## Na3NbSe2Te2 (Fmm2, #42)
optB88-vdW results
harmonic mean of the directional hole effective masses: 0.442 m0

## BaCaMgZn (F-43m, #216)
r²SCAN results
ε_2^inter(0.5 eV): 84
ε_2^inter(0.75 eV): 29
ε_2^inter(1 eV): 21
ε_2^inter(1.25 eV): 16
ε_2^inter(1.5 eV): 15
ε_2^inter(2 eV): 12

## BaRhO6I (P312)
r²SCAN results
bulk modulus B_0: 101 GPa

## Y12Ni6Pt (Im-3, #204)
r²SCAN results
principal component of the electric field gradient at the platinum site: 0.00 ×10²¹ V/m²

## AgNb3O8 (C2/c, #15)
GGA-PBEsol results
formation energy per atom: -2.37 eV/atom

## RaMnH9 (P63/mmc)
r²SCAN results
energy above the hull (EAH): 0.0 meV per atom
cohesion energy: 2.52 eV/atom
density ρ: 4.38 g/cm^3
formation energy with SOC: -0.178 eV/atom

## fergusonite LuNbO4 (C2/c, #15), (001) plane strained biaxially by -1%
r²SCAN results
lowest zone-center optical phonon frequency (negative if imaginary): 116.4 cm^-1

## ZnTiWO6 (P21, #4)
r²SCAN results
density ρ: 5.96 g/cm^3
energy relative to the most stable decomposition products: 79 meV per atom
cohesion energy: 5.92 eV/atom

## Ba4Zr3O10 (I4/mmm), Al on Zr's site, site 4e at 0 0 0.14
r2SCAN with HSE06 band edges results
remark: further charges may be stable
zero-phonon line (ZPL) for electron capture at q = 0: 3.53 eV
lattice reorganization energy λ (e⁻ capture, initial q = 0): 1.01 eV
average phonon energy for electron capture in charge state 0: 53 meV
lower bound on the electron–phonon coupling strength (Huang–Rhys S) for electron capture at defect charge 0: 19.1
classical NMP barrier (e⁻ capture, initial charge state 0): 1.57 eV
peak emission energy E_em for electron capture at charge 0 (if radiative): 2.52 eV

## AgZn2AlSe4 (I-42m, #121)
r2SCAN + SOC results
Δ_SO: 0.25 eV
spin splitting of the valence band: 12 meV
valence-band spin-splitting coefficient α: 0.25 eV Å
spin splitting of the conduction band: 0.00 meV

## K2C2O4·H2O (C2/c, #15)
r²SCAN results
B/G ratio: 2.34
longitudinal wave speed c_L: 4.36 km/s
transverse elastic wave velocity v_t: 2.28 km/s
v_m: 2.55 km/s
Debye temp.: 325 K
minimal lattice thermal conductivity (k_min): 0.91 W m⁻¹ K⁻¹

## Ta2W2S3Se5 (P3m1), neutral S-on-W antisite (site 2 of 2), 36-atom cell
r²SCAN results
electronic density of states near the Fermi level (within about 0.4 eV): 0.387 states/eV per atom

## Ti3Ge (Pm-3n, #223)
mBEEF results
R at 589 nm: 59.03 %
n at 589 nm: 2.418
k (589 nm): 3.453
n at 193 nm: 2.050
k (193 nm): 2.494

## CdWSbO6 (P42nm, #102)
r2SCAN+U results
formation energy per atom: -1.79 eV/atom

## AgRhS2 (R-3m)
r²SCAN results
bulk modulus B_0: 98 GPa

## Na2S2O7 (P-1, #2)
r²SCAN results
computed band gap E_g: 6.15 eV

## C4H4Li2O6 (C2221, #20)
r2SCAN+rVV10 results
mean Bader basin volume V_Bader of Li: 3.1 Å³
mean Bader basin volume V_Bader of H: 4.2 Å³
mean Bader basin volume V_Bader of C: 5.5 Å³
mean Bader basin volume V_Bader of O: 17.1 Å³

## β-SnSe (Cmcm, #63), conduction-band electrons
r2SCAN + SOC results
remark: The undoped crystal's own electrons and holes change the coefficient by 10 μV/K or more up to 10¹⁹ per cm³ at 600 K and up to 10¹⁹ at 900 K, and the second set's often at heavier doping and lower temperature too. Those values, of which some even have their sign reversed, hang on the gap, and on giving electrons and holes the same relaxation time. r2SCAN usually makes a gap too narrow. HSE06 gives these bands a gap of 0.45 eV
S (300 K, doping 1e+18 cm⁻³): -386 uV/K
S (300 K, doping 1e+19 cm⁻³): -196 uV/K
S (300 K, doping 1e+20 cm⁻³): -56 uV/K

## La2Si3O9 (10-10) (P63/m, #176), 2 O termination above 2 O and 2 La, from the bulk band edges
r²SCAN results
VBM depth below vacuum: 6.86 eV

## cubic Laves phase LaRu2
vdW-DF2 results
volume per atom: 20.9 Å³ per atom
experiment: volume 19.49 Å³/atom (diffraction)

## AgSn4Se8 (R-3m, #166)
r2SCAN+rVV10 results
DOS at the Fermi level: 0.15 per eV per atom

## RbAmTe4 (P4/nbm, #125)
r2SCAN+rVV10 results
computed band gap E_g: 0.00 eV

## AsS2 (P-1)
r2SCAN+rVV10 results
volume per atom: 24.2 Å³ per atom

## La2PtPdP2 (P-6m2, #187)
LDA (VWN) results
electronic density of states near the Fermi level (within about 0.2 eV): 0.353 states/eV per atom

## HfTe3 (Cmcm)
r2SCAN+rVV10 results
volume per atom: 29.6 Å³ per atom

## Sc4IrAl3 (Pmmm)
r²SCAN results
unscreened Drude plasma frequency ħω_p: 2.98 eV
smallest eigenvalue of the unscreened plasma frequency tensor: 1.96 eV
ħω of the lowest plasmon: 14.42 eV
solar absorptance of an opaque sample: 45 %
luminous transmittance of a 10 nm thick film: 19 %
spectral extent of optical hyperbolicity: 0.00 eV

## Li2La2Ti3O10 (I4/mmm), electrons
r2SCAN + SOC results
maximum PF/τ at 300 K: 4.5 ×10¹⁰ W/(m K² s)
maximum PF/τ at 600 K: 13 ×10¹⁰ W/(m K² s)
maximum PF/τ at 900 K: 22 ×10¹⁰ W/(m K² s)

## Y2PdN2 (I4/mmm, #139)
r²SCAN results
principal component of the electric field gradient at the yttrium site: 8.48 ×10²¹ V/m²
asymmetry parameter of the electric field gradient at Y: 0.00
principal component of the electric field gradient at the nitrogen site: 3.57 ×10²¹ V/m²
asymmetry parameter of the electric field gradient at N: 0.00
abs(C_Q) for N: 1.77 MHz
N NQR frequency ν_NQR (highest line): 1.32 MHz

## spinel AgIn5S8, S(In), site 16e, (x, y, z) = (0.63, 0.63, 0.63), μ limit with the lowest defect E_form
r2SCAN with HSE06 band edges results
remark: further charges may be stable
formation energy ΔE_f with the Fermi level at the center of the bandgap: 1.22 eV

## Mn2ZnGe (P4/mmm, #123)
r²SCAN results
unscreened Drude plasma frequency ħω_p: 3.33 eV
smallest eigenvalue of the unscreened plasma frequency tensor: 2.97 eV
ħω of the lowest plasmon: 16.55 eV
solar absorptance of an opaque sample: 46 %
luminous transmittance of a 10 nm thick film: 26 %
spectral extent of optical hyperbolicity: 0.00 eV

## Y2Pd5Si2 (100) (P4/mmm, #123), Pd3Si2 termination above Y2Pd2
r²SCAN results
work function Φ: 4.88 eV

## Y3AlO6 (Cmc21, #36), temperature: 900, bands: hse06, doping: 21
Boltzmann transport at a constant relaxation time (r2SCAN's bands fitted to HSE06's, with spin-orbit coupling) results
n-type Seebeck coefficient S (CRTA, n = 10²¹ cm⁻³, T = 900 K): -133 uV/K
electron conductivity effective mass at n = 10²¹ cm⁻³ and 900 K: 2.40 m0
N_v*K* (n-type, n = 10²¹ cm⁻³, T = 900 K): 0.6
maximum n-type power factor at 900 K (τ = 10 fs): 21.0 μW/(cm K²)
peak thermoelectric power factor (PF) for electrons along the most favorable axis at 900 K with a constant relaxation time of 10 fs: 43.5 μW/(cm K²)
ratio of the maximum n-type power factor along the best axis to the worst-axis power factor at the same carrier concentration and 900 K: 8.5